Calculated properties

| formula | space group | case | theory | remark | result | experiment |
|---|---|---|---|---|---|---|
| AuInI2 | C2/m, #12 | uniaxial strain ε = +1% along [100] | DFT-PBEsol | - | mean atomic volume 37.7 Å³/atom | - |
| amorphous Zr50Ti31Al19 | - | - | DFT-r2SCAN | a learned potential made the glass | harmonic specific heat at 500 K 0.371 kJ/(kg K); harmonic specific heat at 600 K 0.374 kJ/(kg K) | - |
| AgNiMg2 | P4/mmm, #123 | - | DFT-r2SCAN | - | average Bader volume of Mg 5.8 Å^3; average Bader volume of Ni 24.6 Å^3; average Bader volume of Ag 27.5 Å^3 | - |
| C5H4N2O2 | P21/m | -1% uniaxial strain along [010] | HSE06+D3 | - | lattice parameter along the a axis 5.985 angstrom; b lattice parameter 6.148 angstrom; lattice constant c 7.433 angstrom; crystallographic density Dx 1.626 g/cm3; mean NN distance 1.152 angstrom; min. N–1NN distance 1.323 angstrom | C5H4N2O2 (P21/m): a = 6.008, b = 6.352, c = 7.483 Å (single crystal, 293 K, single-crystal X-ray diffraction, on the paper's own axes) |
| Ge4NbN7 | F-43m | - | DFT-r2SCAN | - | magnetic moment 0.00 μB/atom | - |
| CdIn4P4Se | R3m | - | r2SCAN and r2SCAN+rVV10 | - | static εr 12.2 | - |
| Ta2AsP | Cm, #8 | - | DFT-PBEsol | - | maximum zone-centre vibrational frequency of the computational cell 406.8 cm-1 | - |
| GaFe4Hf | F-43m, #216 | - | r2SCAN with spin–orbit coupling | - | spin magnetisation 1.16 T | - |